Simulation summary

Compound	Space group	System	Theory	Result	experiment
Co3AuSn2	-	(10-10) film, about 11 Å thick (on the ordered crystal's own axes)	PBEsol+DMFT	linear specific heat coefficient γ 43.440 mJ/(mol K²)	-
CuPtTe4 (copper platinum telluride)	P2/m, no. 10	-	r²SCAN+rVV10	hull distance 20 meV/atom; cohesive energy 3.59 eV/atom; DOS(E_F) 0.49 per eV per atom; Sommerfeld parameter γ from the bare DOS at E_F 6.96 mJ/(mol K²); ρ 8.77 g/cm^3; ΔH_f (incl. SOC) -0.204 eV/atom	-
intermetallic Ni3Co3Ga2	Pmmm, no. 47	-	PBEsol+DMFT	linear specific heat coefficient γ 90.96 mJ/(mol K²)	-
intermetallic ZrNi4	Imma, no. 74	-	DFT (r2SCAN)	hull distance 68 meV/atom; cohesive energy 5.16 eV/atom; DOS(E_F) 0.50 per eV per atom; Sommerfeld parameter γ from the bare DOS at E_F 5.90 mJ/(mol K²); ρ 8.70 g/cm^3	ZrNi4 (phase not stated): density = 8.4 g/cm³
TlCuSe	P4/nmm	-	r²SCAN+rVV10	phonon contribution to the entropy (T = 50 K) 43.8 J/(mol K); phonon contribution to the entropy (T = 100 K) 83.1 J/(mol K); phonon contribution to the entropy (T = 200 K) 130.8 J/(mol K); phonon contribution to the entropy (T = 298 K) 159.9 J/(mol K); phonon contribution to the entropy (T = 600 K) 211.5 J/(mol K); phonon contribution to the entropy (T = 1000 K) 249.6 J/(mol K)	standard entropy = 149.9 J/(mol K) (298 K, EMF of cells with a Cu+ solid electrolyte)
intermetallic Fe4IrAl5	P4/mmm, no. 123	-	PBEsol+DMFT	linear specific heat coefficient γ 45.72 mJ/(mol K²)	-
intermetallic BaLa8Co4	I4/m, no. 87	-	DFT (r2SCAN)	hull distance 86 meV/atom; cohesive energy 4.00 eV/atom; DOS(E_F) 0.75 per eV per atom; Sommerfeld parameter γ from the bare DOS at E_F 22.9 mJ/(mol K²); ρ 5.94 g/cm^3	-
intermetallic PdAu	Pmma, no. 51	(100)-oriented surface, 4.7-Å-thick slab	PBEsol+DMFT	linear specific heat coefficient γ 2.928 mJ/(mol K²)	-
Ni(C2H8N2)(C2O4)	C2/m	-	r²SCAN+rVV10	C_V,m at 50 K 32 J/(mol K); C_V,m at 100 K 82 J/(mol K); C_V,m at 200 K 146 J/(mol K); C_V,m at 298 K 194 J/(mol K); C_V,m at 600 K 298 J/(mol K); C_V,m at 1000 K 370 J/(mol K)	-
intermetallic ZrRuIr2	P4/mmm, no. 123	-	DFT (r2SCAN)	hull distance 50 meV/atom; cohesive energy 7.16 eV/atom; DOS(E_F) 1.02 per eV per atom; Sommerfeld parameter γ from the bare DOS at E_F 9.64 mJ/(mol K²); ρ 15.55 g/cm^3; ΔH_f (incl. SOC) -0.603 eV/atom	-
In2TeS2	I41md	-	r²SCAN+rVV10	C_V,m at 50 K 48.0 J/(mol K); C_V,m at 100 K 78.5 J/(mol K); C_V,m at 200 K 107.0 J/(mol K); C_V,m at 298 K 116.0 J/(mol K); C_V,m at 600 K 122.5 J/(mol K); C_V,m at 1000 K 124.0 J/(mol K)	-
A15 GeV3	-	sheared by +2.4% between the [001] and [110] axes	PBEsol+DMFT	linear specific heat coefficient γ 23.796 mJ/(mol K²)	unstrained GeV3 (Pm-3n): Sommerfeld coefficient = 30 mJ/(mol K²)